Within r²SCAN+rVV10, Na2TlAcBr6 in R3 is found to have a nearest neighbours (Na–Br) of 2.89 Å, a nearest neighbours (Ac–Br) of 3.04 Å and a nearest neighbours (Tl–Br) of 3.24 Å.
CuSn(BO$_{3}$)$_{2}$ in P$\bar{1}$, no. 2 was studied in r²SCAN, where its calculated band gap equals 1.40 eV.
Within AM05, Ba$_{3}$P$_{3}$O$_{10}$Cl in Pca2$_{1}$, no. 29 is found to have a lattice constant a of 14.313 Å, a lattice constant b of 5.597 Å and a lattice constant c of 14.256 Å. As measured, it has a = 14.277, b = 5.597, c = 14.159 Å (293 K, diffraction, on the paper's own axes).
BOS in P1, no. 1 was studied in r²SCAN + spin-orbit coupling, where its valence spin splitting equals 0.00 meV and its conduction spin splitting equals 1 meV.
ordered YAl$_{1.5}$Ga$_{0.5}$N$_{3}$ in P4mm, no. 99 (at 5 GPa) was studied in PET-OMat-S (machine-learned potential), where its volume equals 11.0 Å³/atom.
Within r²SCAN, Y$_{3}$HfCo$_{8}$ in R3m, no. 160 is found to have a net moment of 0.68 μB/atom.
Within r²SCAN, Cu$_{5}$AuZn$_{6}$ in Cmmm, no. 65 is found to have a nearest neighbours (Cu–Zn) of 2.53 Å and a nearest neighbours (Au–Zn) of 2.66 Å.
Within r²SCAN, Ti$_{3}$Ni$_{4}$Ga in P4/mmm, no. 123 is found to have a states at the Fermi level per eV per atom of its element (Ti 3d) of 1.33, a states at the Fermi level per eV per atom of its element (Ni 3d) of 0.67, a states at the Fermi level per eV per atom of its element (Ga 4s) of 0.033 and a states at the Fermi level per eV per atom of its element (Ga 4p) of 0.30.
Free carriers (electrons) in Sr$_{2}$(CN$_{2}$)Cl$_{2}$ in C2/m, no. 12 was studied in HSE06 + spin-orbit coupling, where its Seebeck coefficient at 300 K (doping 1e+18 per cm³) equals -402 μV/K, its Seebeck coefficient at 300 K (doping 1e+19 per cm³) equals -212 μV/K and its Seebeck coefficient at 300 K (doping 1e+20 per cm³) equals -66 μV/K.
rhombohedral PtHgF6 in R-3 was studied in HSE, where its calculated band gap equals 3.67 eV.
Sc2Cu3Zn8Al6 in R-3m was studied in r²SCAN, where its phonon-limited resistivity at 300 K along the best direction in r2SCAN equals 14.94 μΩ cm, its ratio of the highest to the lowest resistivity by direction in r2SCAN equals 1.39, its phonon-limited resistivity at 77 K by Ziman's formula in r2SCAN equals 2.61 μΩ cm, its rise of the phonon-limited resistivity with temperature at 300 K in r2SCAN equals 0.372 % per K, its Drude lifetime of the electrons at 300 K in r2SCAN equals 19.8 fs and its plasma energy in r2SCAN equals 3.67 eV.
Cmcm CaAg(001) on Fm-3m Cu(111), fit 4 was studied in r²SCAN+rVV10, where its work of separation equals 2.28 J/m², its shortest distance across equals 2.53 Å and its contact potential equals -1.68 eV.
Within r²SCAN+U, Mn$_{2}$Ta$_{2}$O$_{7}$ in C2/m, no. 12 (at 300 K) is found to have a lattice thermal conductivity of 2.0 W/(m K), an isotopically pure lattice thermal conductivity of 2.0 W/(m K), a lattice thermal conductivity in 100 nm grains of 1.8 W/(m K), a lattice thermal diffusivity of 0.90 mm²/s, an isochoric heat capacity of 2.26 MJ/(m³ K) and a heat capacity weighted anharmonic linewidth percent of frequency of 6.7.
ordered Mg$_{0.5}$Zn$_{0.5}$O in P4/nmm, no. 129 (2 + 2 superlattice) was studied in TASK, where its calculated band gap equals 3.64 eV. In the lab, Mg0.5Zn0.5O (alloy) shows a band gap of 4.5 eV (film).
tetragonal BaO2 in I4/mmm was studied in HSE (remark: doubtful: two programs disagree under PBEsol), where its volume equals 16.5 Å³/atom. Measurements on it find a volume of 16.52 Å³/atom (diffraction).
Within rVV10, Al$_{2}$Se$_{2}$S in Cm, no. 8 is found to have a hole mass (harmonic mean over directions) of 0.705 m_e.
Within r²SCAN, ZnSc$_{5}$S$_{8}$ in F$\bar{4}$3m, no. 216 is found to have a reflectance (450 nm) of 26 %, a reflectance (550 nm) of 20 %, a reflectance (633 nm) of 17 % and a reflectance (650 nm) of 17 %.
Within r²SCAN, CoGaGe in P4/nmm, no. 129 is found to have a density of states within about 0.4 eV of the Fermi level of 0.346 states/eV per atom, a spin polarisation near the Fermi level of 9.63 % and a largest spin moment on one atom of 0.731 μB.
Within r²SCAN, Na3LiPb2O6 in C2/m (remark: without LO-TO splitting) is found to have a top optical phonon of 504 cm-1.
Within GGA-PBEsol, BeCd$_{3}$Te$_{4}$ in P$\bar{4}$3m, no. 215 is found to have a calculated band gap of 1.22 eV.
ordered Mg$_{0.4}$Cd$_{0.2}$Zn$_{0.4}$Se in R3m, no. 160 was studied in PBEsol+D3(BJ), where its energy of formation equals -0.76 eV/atom.
Y$_{5}$CoAg$_{4}$ in P4/mmm, no. 123 was studied in r²SCAN, where its bulk modulus equals 72 GPa.
Within r²SCAN+rVV10, C9H12Cu2N8O3 in P-1 is found to have an electrons per atom (filled shells, Cu 3d) of 9.2, a band centre from the valence band top (filled shells, Cu 3d) of -2.07 eV, an electrons per atom (filled shells, C 2p) of 2.3, a band centre from the valence band top (filled shells, C 2p) of -5.28 eV, an electrons per atom (filled shells, O 2p) of 4.8 and a band centre from the valence band top (filled shells, O 2p) of -3.98 eV.
TiW$_{2}$Se$_{2}$S$_{4}$ in P3m1, no. 156 was studied in r²SCAN+rVV10, where its reflectance (450 nm) equals 37 %, its reflectance (550 nm) equals 33 %, its reflectance (633 nm) equals 31 % and its reflectance (650 nm) equals 31 %.
Within r²SCAN, TiIrPdGa in I-4m2 is found to have a field gradient Vzz (Ga) of 1.63 ×10²¹ V/m², a field gradient's asymmetry (Ga) of 0.00, a quadrupole coupling size (Ga) of 6.74 MHz and a highest NQR line (Ga) of 3.37 MHz.
Within WC, Pd2CuIn in P4/mmm (on the lattice of Ag2CuIn) is found to have a density of states within about 0.2 eV of the Fermi level of 0.350 states/eV per atom.
Within BLYP, KNCO in R3m, no. 160 is found to have a calculated band gap of 4.39 eV.
Ca5Cu2 in C2/c was studied in r²SCAN, where its net moment equals 0.00 μB/atom.
Within SevenNet-l3i5 (machine-learned potential), Pd$_{7}$Ge$_{2}$Si$_{2}$ in P3m1, no. 156 (remark: doubtful: it relaxed to a cell whose proportions differ from the given one's by over 8%) is found to have a volume of 16.0 Å³/atom.
2H-AlN was studied in revPBE+D3, where its highest phonon at Γ with LO-TO splitting equals 914 cm⁻¹. In the lab, it shows a zone-centre LO phonon of 916 cm⁻¹.
C10H28Cl4N4O4 in P-1 was studied in r²SCAN+rVV10, where its calculated band gap equals 5.82 eV.
Fe$_{2}$RhPt$_{4}$Cu in P4mm, no. 99 was studied in r²SCAN, where its magnetisation equals 0.92 T and its spin polarisation at Fermi level equals -32 %.